formula & space group & system & theory & remark & result & observed \\
\hline
Cu$_8$InGa$_7$O$_{16}$ & C2/m & - & r2SCANh & - & density ρ 6.37 g/cm^3; decomposition energy (negative if stable) 14 meV atom⁻¹ & - \\
La$_2$Ni$_7$ & R$\bar{3}$m & - & r2SCAN + spin-orbit coupling & - & spin part of the magnetisation 0.12 T & La2Ni7 (P63/mmc): saturation moment per atom = 0.06778 μB (polycrystal, in a saturating field, 5 K, magnetisation to 9 T) \\
HfZr2S2Se4 & P3m1 & +1.5% biaxial strain in the (0001) plane & PET-OMAD-S+D3(BJ) (machine-learned potential) & - & lowest zone-centre optic mode frequency (negative when imaginary) 30.21 cm-1 & - \\
ordered Hf$_{0.75}$Zr$_{0.25}$O$_2$ & Pm & P$_{\mathrm{O}}$ defect (site 2 of 8), substituted fraction x = 1/16 & evGW0@r2SCAN & - & calculated E$_{LUMO}$ − E$_{HOMO}$ 1.552 eV & - \\
Cs$_2$RhBr$_6$ & Fm$\bar{3}$m & - & HSE06 & - & magnitude of the largest Rh magnetic moment within atomic spheres 0.72 μ_B & - \\
K$_2$InBiCl$_6$ & R3 & shear strain of +3.38% between the [11$\bar{2}$0] and [0001] directions & r2SCAN & - & lowest zone-centre optic mode frequency (negative when imaginary) 44.11 cm-1; direction-averaged optical dielectric constant 3.384; static refractive index n(0) averaged over directions 1.839 & - \\
CaMnTi(PO$_4$)$_3$ & Cc & - & r2SCAN+U & - & N$_V$ (300 K) 6.9e+19 per cm³; VB1–VB2 splitting in the spin channel of the VBM 0.35 eV; energy spacing ΔE between the α- and β-spin valence-band tops 0.92 eV & - \\
BaLaAgTe$_2$S & Cmcm & (100) surface plane, terminated by BaLaAgTe$_2$S over BaLaAgTe$_2$S & r2SCAN+rVV10 & - & perpendicular relaxation of the outermost sulfur atoms away from the slab's central plane 0.00 Å; perpendicular relaxation of the outermost barium atoms away from the slab's central plane -0.23 Å; perpendicular relaxation of the outermost tellurium atoms away from the slab's central plane 0.08 Å; perpendicular relaxation of the outermost silver atoms away from the slab's central plane -0.43 Å; perpendicular relaxation of the outermost lanthanum atoms away from the slab's central plane -0.23 Å & - \\
monoclinic Ga$_2$O$_3$ & - & Zn$_{\mathrm{Ga}}$–Si$_{\mathrm{Ga}}$ & HSE06 & - & association energy for Si$_{\mathrm{Ga}}^{+1}$ + Zn$_{\mathrm{Ga}}^{0}$ → (Si$_{\mathrm{Ga}}$–Zn$_{\mathrm{Ga}}$)$^{+1}$ (positive means attraction) 0.29 eV; association energy for Si$_{\mathrm{Ga}}^{+1}$ + Zn$_{\mathrm{Ga}}^{-1}$ → (Si$_{\mathrm{Ga}}$–Zn$_{\mathrm{Ga}}$)$^{0}$ (positive means attraction) 0.55 eV & - \\
AgBiP$_2$S$_6$ & P$\bar{1}$ & T = 300 K & r2SCAN+rVV10 & - & phonon thermal conductivity (κ$_{ph}$) 0.82 W/mK; κ$_{lat}$ without phonon-isotope scattering 0.82 W/mK; polycrystalline lattice thermal conductivity (100 nm grain size) 0.61 W/mK; lattice thermal diffusivity 0.50 mm²/s; volumetric heat capacity at constant volume 1.64 MJ/(m³ K); heat-capacity-weighted anharmonic linewidth (% of frequency) 5.1 & - \\
Zn$_3$In$_2$S$_6$ & P3m1 & - & an optimally tuned hybrid (PBE-based, with a spin-orbit correction) & - & calculated lowest direct band gap minus fundamental band gap from the optimally tuned hybrid 0.00 eV & - \\
Zr2Mo3Mn & R-3m & - & r2SCAN & - & resistivity–mean free path product along the worst axis 33.7 ×10⁻¹⁶ Ω m² & - \\
ErPO4 & I41/amd & F on O's site & r2SCAN with HSE06 band edges & - & zero-phonon line for hole capture in charge state -1 4.34 eV; Franck-Condon shift d$_{FC}$ for capture of a hole by a center of charge -1 2.01 eV; mean phonon energy ħω for hole capture at q = -1 71 meV; classical nonradiative hole-trapping barrier (defect charge -1 before capture) 0.67 eV; vertical emission energy for radiative hole capture by the -1 state 2.32 eV; emission bandwidth at 300 K for hole capture by a center of charge -1 0.95 eV & - \\
SO$_3$ & P$\bar{4}$2$_1$c & P = 2 GPa & HSE06+D3(BJ) & - & calculated E$_g$ 7.66 eV & - \\
skippenite (Bi$_2$TeSe$_2$) & R$\bar{3}$m & Sn$_{\mathrm{Bi}}$ defect & the study of a defect in HSE06 (with r2SCAN+rVV10's lattice and size correction) & - & depth of the defect donor level from the conduction band edge (HSE06 hybrid functional) 0.64 eV; defect acceptor charge transition level (CTL) relative to E$_V$ from the HSE06 hybrid functional 0.52 eV; distance of the deepest charge transition level from the closer band edge, calculated with HSE06 0.52 eV & - \\
CrSbS4 & C2/m & at 300 K & r2SCAN+rVV10 & - & phonon frequency at which cumulative κ$_{lat}$ reaches 50% of the total 68 cm-1; phonon frequency at which cumulative κ$_{lat}$ reaches 90% of the total 146 cm-1 & - \\
W$_2$NCl$_8$ & P$\bar{1}$ & - & r2SCAN+U+rVV10 & - & W–N nearest-neighbor distance 1.82 Å; W–Cl nearest-neighbor distance 2.28 Å & - \\
Ag$_2$HgSiTe$_2$S$_2$ & C2 & - & HSE06 & - & calculated minimum direct energy gap 1.31 eV & - \\
AgI$_4$ & C2/m & - & rev-vdW-DF2 & doubtful: the average over energy may be far from the value at the Fermi level itself, and can even change the other way & mean density of states in a window of roughly ±0.2 eV centred on E$_F$ 0.581 states/eV per atom & - \\
SrCuAs & I4$_1$md & - & r2SCAN & - & EFG V$_{zz}$ (Sr) -2.63 ×10²¹ V/m²; η$_Q$(Sr) 0.80; absolute value of eQV_zz/h at the strontium nucleus 19.4 MHz; highest ν$_{NQR}$(Sr) 3.06 MHz; EFG V$_{zz}$ (Cu) 11.2 ×10²¹ V/m²; η$_Q$(Cu) 0.02 & - \\
TlMgBr$_3$ & Pnma & - & r2SCAN+rVV10 & - & EFG V$_{zz}$ (Tl) -4.61 ×10²¹ V/m²; η$_Q$(Tl) 0.18; EFG V$_{zz}$ (Mg) -0.42 ×10²¹ V/m²; η$_Q$(Mg) 0.86; absolute value of eQV_zz/h at the magnesium nucleus 2.03 MHz; highest ν$_{NQR}$(Mg) 0.551 MHz & - \\
NaAlSi$_6$O(CN$_2$)$_4$N$_6$ & P2$_1$ & - & PBE0 & - & calculated E$_g$ 6.46 eV & - \\
IrZn$_2$ & Cmcm & - & r2SCAN & - & σ$_{abs}$/V for a small spherical nanoparticle in water at λ = 400–700 nm 15 μm²/μm³; σ$_{abs}$/V for a small spherical nanoparticle in water at λ = 700–1350 nm 4.7 μm²/μm³ & - \\
P42/mnm NiF2(110) on I4/mmm Ca4P2O(001) & - & - & r2SCAN+rVV10 with HSE06 band edges & - & valence band step from Ca$_4$P$_2$O to NiF$_2$ -3.39 eV; conduction band step from Ca$_4$P$_2$O to NiF$_2$ 0.559 eV & - \\